Calculated properties

spinel CdIn2O4 in Fd-3m / GW (G0W0@r2SCAN) / calculated band gap: 2.30 eV
MnTa2S6 in P-1, No. 2 / r2SCAN+rVV10 / single-layer ionisation potential: 5.83 eV / depth of the monolayer conduction band minimum below the vacuum level: 5.48 eV / geometric thickness of one layer (without vdW radii): 2.92 angstrom / bulk layer spacing d: 5.96 angstrom / shortest interatomic distance between layers: 3.60 angstrom
SrGa2S4 in Fddd, No. 70 / r2SCANh / cell volume per atom: 23.6 Å³ per atom
Im-3m Cr(100) on P21/m ZrSe3(001) / r2SCAN+rVV10 with HSE06 band edges (remark: this method failed a lab check: a barrier's change between two metals on one substrate) / ΦBn: 0.15 eV / ΦBp: 0.80 eV
Ti8Al3 in C2/m, neutral Ti vacancy (site 1 of 4), 33-atom cell / HSE06 / density of states N(E) averaged over approximately EF ± 0.4 eV: 0.684 states/eV per atom
GeO2 in C2, No. 5 / r2SCAN+SOC / r2SCAN+SOC band gap: 4.14 eV; vs experiment: GeO2 (rutile, P42/mnm): band gap = 4.68 eV (10 K, optical absorption)
Sc3IrGa5 in P-62m, No. 189 / r2SCAN / formation energy from the elements: -0.82 eV/atom
Ni2IrZn8 in Cmmm / r2SCAN / Ni 3d PDOS at EF (states/eV/Ni atom): 0.64 / Ir 5d PDOS at EF (states/eV/Ir atom): 0.48 / Zn 3d PDOS at EF (states/eV/Zn atom): 0.009
Gd2SiO5 in C2/c, (20-1) surface, ending in O over O / r2SCAN / E_surf: 1.02 J m⁻²
Ag2FeInO4 in P-3m1, No. 164 / r2SCAN+U / vibrational free energy at 50 K: 54 meV/atom / vibrational free energy at 100 K: 51 meV/atom / vibrational free energy at 200 K: 37 meV/atom / vibrational free energy at 298 K: 15 meV/atom / vibrational free energy at 600 K: -90 meV/atom / vibrational free energy at 1000 K: -287 meV/atom
Tl3As2F9 in P-3m1, No. 164 / r2SCAN / formation energy relative to the convex hull: 78 meV/atom / E_coh: 3.47 eV/atom / mass per unit volume: 5.82 g/cm³ / E_form (SOC): -2.007 eV/atom
K2AgSbO4 in I-4, No. 82, biaxially strained by -1% in the (001) plane / HSE06 / cell volume per atom: 18.8 Å³ per atom
LaCuGe in I4_1md, No. 109 / HSE06 / calculated band gap: 0.00 eV
Zr10Cu4InGa in Cmmm, No. 65, external pressure of 5 GPa / r2SCAN / first-shell Ga bond distance (max.): 3.064 angstrom / relative volume change: -4.190 %
8H-SiC in P63mc / r2SCAN / cell length a: 3.078 angstrom / lattice parameter c: 20.13 angstrom / mass per unit volume: 3.224 g/cm³ / average nearest-neighbour interatomic distance: 1.885 angstrom / minimum first-shell distance around Si: 1.884 angstrom / first-shell Si bond distance (max.): 1.893 angstrom; vs experiment: a = 3.079, c = 20.147 Å (8H1 (ccch stacking)); SiC (α (hexagonal), P63mc): density = 3.217 g/cm³
TiSiO4 in F-43m, No. 216, H at an interstitial site / HSE06 / (0/+) donor level above the valence band: 3.85 eV / donor ionization energy (0/+): 2.01 eV / acceptor ionization energy (-/0): 5.16 eV / (-/0) acceptor level below the conduction band: 0.69 eV
CrSn2 in Fddd, No. 70 / r2SCAN / stiffness matrix element C11: 75.3 GPa / stiffness matrix element C12: 37.2 GPa / stiffness matrix element C13: 41.3 GPa / stiffness matrix element C22: 92.9 GPa / stiffness matrix element C23: 41.9 GPa / stiffness matrix element C33: 104 GPa
ZrTa2P in Cmcm, No. 63 / r2SCAN / compression modulus: 190 GPa
TlAgTi4(PO4)6 in R-3 / HSE06 / net spin moment: 0.00 μ_B/atom
HfTaMo in Amm2 / r2SCAN / cell volume per atom: 18.8 Å³ per atom
Li8Be4Sn3Ge in P-43m / HSE06 / cell volume per atom: 14.0 Å³ per atom
Y2Pd3Ge4 in Cmce, No. 64 / r2SCAN / nearest-neighbour bond length d(Pd–Ge): 2.51 angstrom / nearest-neighbour bond length d(Y–Ge): 3.02 angstrom
BaMgAg in I4/mmm, No. 139, (1 0 0) surface, 9.4 Å slab / N12 / E_surf: 0.56 J m⁻²
BiSF in P6_3mc, No. 186 / optB88-vdW / G_VRH: 16.15 GPa / E_VRH: 44.15 GPa / C11: 96.66 GPa / C12: 45.13 GPa / C13: 42.33 GPa